Computed values

formula & space group & experiment & theory & remark & result \\
\hline
Li$_{2}$V$_{5}$F$_{12}$ & R$\bar{3}$ & - & DFT-PBE & - & largest atomic moment 2.25 μB; magnetisation 0.00 T; lead of parallel spins over the best other order -65.4 meV per magnetic atom \\
EuMo$_{2}$Al$_{4}$ & I4/mmm & - & DFT-r2SCAN & - & largest atomic moment 6.66 μB; magnetisation 0.62 T; size of the spin polarisation at Fermi level 29 %; lead of parallel spins over the best other order 22 meV per magnetic atom \\
CeThN$_{2}$ & P4/nmm & - & DFT-r2SCAN & - & largest atomic moment 0.64 μB; magnetisation 0.14 T; size of the spin polarisation at Fermi level 38 %; lead of parallel spins over the best other order 1 meV per magnetic atom \\
Na$_{2}$Ba$_{2}$V$_{3}$F$_{12}$ & R3 & - & r²SCAN+U & the magnetic order is undecided & largest atomic moment 2.22 μB; magnetisation 0.12 T; lead of parallel spins over the best other order -120.3 meV per magnetic atom \\
AgCrS$_{2}$ & C2/m & AgCrS2 (R3m): ordered moment 2.66 μB (for Cr, at 1.5 K, by neutron diffraction, on a powder) & DFT-PBE & - & largest atomic moment 2.57 μB; magnetisation 0.00 T; lead of parallel spins over the best other order -13 meV per magnetic atom \\
NaNiVF$_{6}$ & R3 & - & r²SCAN+U & - & largest atomic moment 1.76 μB; magnetisation 0.00 T; lead of parallel spins over the best other order -3 meV per magnetic atom \\
NaMnO$_{2}$ & I$\bar{4}$2d & NaMnO2 (C2/m): ordered moment 2.92 μB (for Mn, neutron powder diffraction) & r²SCAN+U & - & largest atomic moment 3.15 μB; magnetisation 0.00 T; lead of parallel spins over the best other order -44 meV per magnetic atom \\
CsFe$_{2}$O$_{3}$(OH) & P2$_{1}$ & - & DFT-PBE & - & largest atomic moment 2.28 μB; magnetisation 0.48 T \\
Nb$_{2}$F$_{9}$ & P1 & - & DFT-r2SCAN & the magnetic order is undecided & largest atomic moment 0.41 μB; magnetisation 0.07 T; lead of parallel spins over the best other order 0.0 meV per magnetic atom \\
RbMnS$_{2}$ & C2/c & - & r²SCAN+rVV10 & - & largest atomic moment 3.19 μB; magnetisation 0.00 T; lead of parallel spins over the best other order -170 meV per magnetic atom \\
Fe4Cu3TbO12 & Im-3, cubic & - & r²SCAN+U & 4f moments left out & largest atomic moment 3.90 μB; magnetisation 0.00 T; lead of parallel spins over the best other order -199 meV per magnetic atom \\
KScV$_{3}$O$_{5}$ & R3m & - & r²SCAN+U & the magnetic order is undecided & largest atomic moment 2.14 μB; magnetisation 0.25 T; size of the spin polarisation at Fermi level 23 %; lead of parallel spins over the best other order -190 meV per magnetic atom \\
Li$_{4}$CoTeO$_{6}$ & C2 & - & r²SCAN+U & the magnetic order is undecided & largest atomic moment 2.60 μB; magnetisation 0.31 T; lead of parallel spins over the best other order 0.0 meV per magnetic atom \\
cubic perovskite BaMoO3 & Pm-3m & - & r²SCAN+rVV10 & - & largest atomic moment 0.81 μB; magnetisation 0.00 T; size of the spin polarisation at Fermi level 0.0 % \\
Na$_{3}$Fe$_{4}$O$_{8}$ & C2/m & - & DFT-r2SCAN & the magnetic order is undecided & largest atomic moment 3.90 μB; magnetisation 0.00 T; lead of parallel spins over the best other order -65.5 meV per magnetic atom \\
LiZnCrF$_{6}$ & P4$_{2}$nm & - & r²SCAN+U & the magnetic order is undecided & largest atomic moment 2.42 μB; magnetisation 0.36 T; lead of parallel spins over the best other order 0.0 meV per magnetic atom \\
FeNiP & Pnma & - & DFT-r2SCAN & - & largest atomic moment 0.93 μB; magnetisation 0.37 T; size of the spin polarisation at Fermi level 58 %; lead of parallel spins over the best other order 12 meV per magnetic atom \\
RbCrCl2 & P4/mmm & - & DFT-r2SCAN & - & largest atomic moment 3.70 μB; magnetisation 0.00 T; lead of parallel spins over the best other order -104 meV per magnetic atom \\
WMn$_{2}$B$_{2}$ & Amm2 & - & DFT-r2SCAN & - & largest atomic moment 2.61 μB; magnetisation 0.00 T; size of the spin polarisation at Fermi level 0.0 %; lead of parallel spins over the best other order -30 meV per magnetic atom \\
GdRhO$_{3}$ & Pnma & - & DFT-r2SCAN & - & largest atomic moment 6.84 μB; magnetisation 0.00 T; lead of parallel spins over the best other order -1 meV per magnetic atom \\
FeIn2O4 & I41/amd & - & r²SCAN+U & - & largest atomic moment 3.41 μB; magnetisation 0.00 T; lead of parallel spins over the best other order -6 meV per magnetic atom \\
Ba$_{10}$LaVO$_{13}$ & P4mm & - & r²SCAN+U & - & largest atomic moment 1.44 μB; magnetisation 0.00 T; lead of parallel spins over the best other order -37 meV per magnetic atom \\
ScMnCo$_{3}$Ni & R3m & - & DFT-r2SCAN & - & largest atomic moment 3.86 μB; magnetisation 1.31 T; size of the spin polarisation at Fermi level 69 %; lead of parallel spins over the best other order 71 meV per magnetic atom \\
ZrI$_{2}$ & R$\bar{3}$ & - & r²SCAN+D3 & - & largest atomic moment 0.28 μB; magnetisation 0.04 T; lead of parallel spins over the best other order 23 meV per magnetic atom \\